Computed values

1. LiPbVCl₆ (P312, #149): r²SCAN+U enthalpy of formation -1.56 eV/atom
2. Ba₂AcAlO₅ (I4/mcm, #140): an estimate of Ce³⁺'s light (PBEsol ΔSCF and a learned potential's force constants) (remark: in a strongly distorted host) Ce(III) luminescence Stokes shift (est.) 0.63 eV, estimated spectral width of each of the two luminescence bands of trivalent cerium at 300 K 313 meV
3. K₃AuO₂ (Ibam, #72): DFT (r2SCAN) (remark: doubtful) hole effective mass m_h* harmonically averaged over directions 6.795 m_e
4. WMo₂STe₃Se₂ (Cm, #8), (001) biaxial strain, ε = -3%: BEEF-vdW volume 23.8 A^3/atom
5. Cs₂H₂P₂O₇ (C2/c, #15): DFT (r2SCAN) (remark: without LO-TO splitting) maximum zone-center phonon frequency (no LO-TO splitting) 2687 1/cm
6. BaSrPdF₆ (Aea2, #41): DFT (r2SCAN) 1D u_rms(Ba) at 298 K 0.097 Å, 1D u_rms(Sr) at 298 K 0.096 Å, 1D u_rms(Pd) at 298 K 0.095 Å, 1D u_rms(F) at 298 K 0.135 Å
7. Sn₂₁O₆(OH)₁₄Cl₁₆ (R32, #155): DFT (r2SCAN) valence-band separation E_v1 − E_v2 0.00 eV
8. Sc4AsSe3 (Cmmm), +2% biaxial strain in the (001) plane: vdW-DF2 volume 22.8 A^3/atom